DFT results

formula; symmetry; system; method; remark; result; measured
SrPd6Ag6; Immm; -; DFT (r2SCAN); -; formation enthalpy -0.20 eV/atom; -
NiAs-type NiPo; -; -; DFT (r2SCAN); One compound that might be among its lowest competing phases, Ni23Po42 (structure by analogy, space group P-1, with 65 atoms in its primitive cell), went uncalculated, so the energy above the hull may be too low; E_hull 102 meV atom⁻¹; -
β-V2O5; -; -1.2% uniaxial strain parallel to [100]; HSE06+D3(BJ); -; "theoretical minimum direct energy gap 3.290 eV; ΔE vs. the undeformed cell 0.848 meV atom⁻¹; uniaxial stress (tension positive) -2.103 GPa"; unstrained V2O5 (Pmmn): smallest direct gap 2.3 eV (powder, diffuse reflectance)
CF4; I-43m; -; rev-vdW-DF2; -; net spin moment 0.00 Bohr magnetons per atom; -